Calculated properties

TaAs (space group I4<sub>1</sub>md, no. 109) / DFT-r2SCAN / heat capacity at constant volume (50 K) 10.8 J/(mol K) / heat capacity at constant volume (100 K) 28.8 J/(mol K) / heat capacity at constant volume (200 K) 42.6 J/(mol K) / heat capacity at constant volume (298 K) 46.4 J/(mol K) / heat capacity at constant volume (600 K) 49.0 J/(mol K) / heat capacity at constant volume (1000 K) 49.6 J/(mol K)
Sc<sub>3</sub>Co (space group Immm, no. 71) / DFT-r2SCAN / E_above_hull 35 meV per atom / cohesive energy (E<sub>coh</sub>) 4.31 eV per atom / DOS at E<sub>F</sub> 0.90 per eV per atom / band value of the electronic specific heat coefficient 8.48 mJ/(mol K²) / density 4.03 g/cc
Ca2W3O8 (space group Cm) / r²SCAN+U / phonon contribution to the entropy (T = 50 K) 13 J/(mol K) / phonon contribution to the entropy (T = 100 K) 52 J/(mol K) / phonon contribution to the entropy (T = 200 K) 147 J/(mol K) / phonon contribution to the entropy (T = 298 K) 234 J/(mol K) / phonon contribution to the entropy (T = 600 K) 426 J/(mol K) / phonon contribution to the entropy (T = 1000 K) 585 J/(mol K)
Hf5Ir2In4 (space group Pbam) / DFT-r2SCAN / E_above_hull 0.0 meV per atom / cohesive energy (E<sub>coh</sub>) 5.65 eV per atom / DOS at E<sub>F</sub> 0.24 per eV per atom / band value of the electronic specific heat coefficient 6.2 mJ/(mol K²) / density 12.95 g/cc / SOC-corrected formation energy -0.595 eV per atom
Ca<sub>2</sub>ZnGa<sub>2</sub> (space group C2/m, no. 12) / DFT-r2SCAN / E_above_hull 20 meV per atom / cohesive energy (E<sub>coh</sub>) 2.75 eV per atom / DOS at E<sub>F</sub> 0.62 per eV per atom / band value of the electronic specific heat coefficient 7.35 mJ/(mol K²) / density 4.14 g/cc
Ba2Zn(BO3)2 (space group R-3m) / DFT-r2SCAN / phonon contribution to the entropy (T = 50 K) 23 J/(mol K) / phonon contribution to the entropy (T = 100 K) 73 J/(mol K) / phonon contribution to the entropy (T = 200 K) 164 J/(mol K) / phonon contribution to the entropy (T = 298 K) 235 J/(mol K) / phonon contribution to the entropy (T = 600 K) 388 J/(mol K) / phonon contribution to the entropy (T = 1000 K) 516 J/(mol K)
Ge<sub>34</sub>Sb<sub>13</sub>Te<sub>23</sub>S<sub>30</sub> glass (at.%) / r²SCAN+rVV10 (remark: a learned potential made the glass) / vibrational entropy at 300 K 4.79 k_B per atom / zero-point vibrational energy 28.3 meV per atom
MnRhPt<sub>2</sub> (space group Cmmm, no. 65) / DFT-r2SCAN / E_above_hull 12 meV per atom / cohesive energy (E<sub>coh</sub>) 5.45 eV per atom / DOS at E<sub>F</sub> 0.68 per eV per atom / band value of the electronic specific heat coefficient 6.40 mJ/(mol K²) / density 15.61 g/cc / SOC-corrected formation energy -0.425 eV per atom
CoGeN<sub>2</sub> (space group P6<sub>3</sub>/mmc, no. 194) / PBEsol+DMFT / Sommerfeld constant 6.736 mJ/(mol K²)
SrZrNi<sub>2</sub>As<sub>2</sub> (space group P6<sub>3</sub>/mmc, no. 194) / DFT-r2SCAN / E_above_hull 0.0 meV per atom / cohesive energy (E<sub>coh</sub>) 4.70 eV per atom / DOS at E<sub>F</sub> 0.34 per eV per atom / band value of the electronic specific heat coefficient 4.86 mJ/(mol K²) / density 6.66 g/cc
Zr<sub>6</sub>NiGa<sub>2</sub> (space group P-62m, no. 189) / PBEsol+DMFT / Sommerfeld constant 24.624 mJ/(mol K²)
L12 TiCo3 (space group Pm-3m) / PBEsol+DMFT / Sommerfeld constant 25.388 mJ/(mol K²)
Bi<sub>4</sub>As<sub>2</sub>S<sub>3</sub> (space group P-3m1, no. 164) / PET-MAD, harmonic, on a structure that the potential relaxed and DFT didn't / ω<sub>upper</sub>/ω<sub>lower</sub> of the lowest phonon gap (MLIP, 1 if none) 1 / zero-point energy from a machine-learned potential 23.0 meV per atom / vibrational entropy at 298 K from a machine-learning potential 387.0 J/(mol K)
Rb<sub>3</sub>Pu<sub>3</sub>SnTe<sub>8</sub> (space group R-3m, no. 166) / r²SCAN+rVV10 / E_above_hull 55 meV per atom / cohesive energy (E<sub>coh</sub>) 3.63 eV per atom / DOS at E<sub>F</sub> 0.63 per eV per atom / band value of the electronic specific heat coefficient 22.1 mJ/(mol K²) / density 5.89 g/cc / SOC-corrected formation energy -1.144 eV per atom
Ca<sub>3</sub>Ni<sub>2</sub>In<sub>2</sub> (space group Pbcm, no. 57) / DFT-r2SCAN / E_above_hull 37 meV per atom / cohesive energy (E<sub>coh</sub>) 3.26 eV per atom / DOS at E<sub>F</sub> 0.58 per eV per atom / band value of the electronic specific heat coefficient 9.59 mJ/(mol K²) / density 4.70 g/cc
amorphous Si95Ge5 oxide / r²SCAN+rVV10 (remark: a learned potential made the glass; the cells have voids) / vibrational entropy at 300 K 1.71 k_B per atom / zero-point vibrational energy 104 meV per atom
NbB<sub>4</sub> (space group P6<sub>3</sub>/mmc, no. 194) / PET-OMAD-S (machine-learned potential) / minimum optical phonon frequency ω<sub>min</sub> at the Γ point (imaginary modes negative) 101.6 cm-1 / directionally averaged linear coefficient of thermal expansion (CTE) at 300 K 5.761 ppm/K / overall Grueneisen parameter (T = 300 K) 1.294 / constant-pressure heat capacity (Cp) at 300 K 77.95 J/(mol K) / entropy at 298.15 K 56.95 J/(mol K)
Ca<sub>3</sub>MgGa<sub>2</sub> (space group P4/mmm, no. 123) / DFT-r2SCAN / E_above_hull 53 meV per atom / cohesive energy (E<sub>coh</sub>) 2.63 eV per atom / DOS at E<sub>F</sub> 0.53 per eV per atom / band value of the electronic specific heat coefficient 7.56 mJ/(mol K²) / density 2.97 g/cc
Hf<sub>2</sub>ZrZn<sub>3</sub> (space group P4/mmm, no. 123) / DFT-r2SCAN / E_above_hull 22 meV per atom / cohesive energy (E<sub>coh</sub>) 4.07 eV per atom / DOS at E<sub>F</sub> 0.19 per eV per atom / band value of the electronic specific heat coefficient 2.64 mJ/(mol K²) / density 9.98 g/cc / SOC-corrected formation energy -0.267 eV per atom
Li2CeHfSe4 (space group P2/m) / DFT-r2SCAN / cohesive energy (E<sub>coh</sub>) 4.59 eV per atom / DOS at E<sub>F</sub> 0.39 per eV per atom / band value of the electronic specific heat coefficient 7.28 mJ/(mol K²) / density 5.98 g/cc / SOC-corrected formation energy -1.636 eV per atom
LaMn<sub>2</sub>AsN<sub>2</sub> (space group P2<sub>1</sub>/m, no. 11) / DFT-r2SCAN / E_above_hull 282 meV per atom / cohesive energy (E<sub>coh</sub>) 4.53 eV per atom / DOS at E<sub>F</sub> 0.19 per eV per atom / band value of the electronic specific heat coefficient 2.64 mJ/(mol K²) / density 6.23 g/cc
ScMgNi2 (space group Fm-3m) / DFT-r2SCAN / E_above_hull 65 meV per atom / cohesive energy (E<sub>coh</sub>) 4.06 eV per atom / DOS at E<sub>F</sub> 0.71 per eV per atom / band value of the electronic specific heat coefficient 6.68 mJ/(mol K²) / density 5.29 g/cc
Ba<sub>2</sub>Au<sub>5</sub>In<sub>3</sub> (space group P-4m2, no. 115) / DFT-r2SCAN / E_above_hull 87 meV per atom / cohesive energy (E<sub>coh</sub>) 3.40 eV per atom / DOS at E<sub>F</sub> 0.34 per eV per atom / band value of the electronic specific heat coefficient 8.0 mJ/(mol K²) / density 10.18 g/cc / SOC-corrected formation energy -0.562 eV per atom
UMn<sub>2</sub>Ge<sub>2</sub> (space group I4/mmm, no. 139) / DFT-r2SCAN / E_above_hull 0.0 meV per atom / cohesive energy (E<sub>coh</sub>) 4.34 eV per atom / DOS at E<sub>F</sub> 0.67 per eV per atom / band value of the electronic specific heat coefficient 7.90 mJ/(mol K²) / density 8.97 g/cc / SOC-corrected formation energy -0.402 eV per atom [expt.: Sommerfeld coefficient 31 mJ/(mol K²) (from 2 to 20 K, from the heat capacity, on a single crystal)]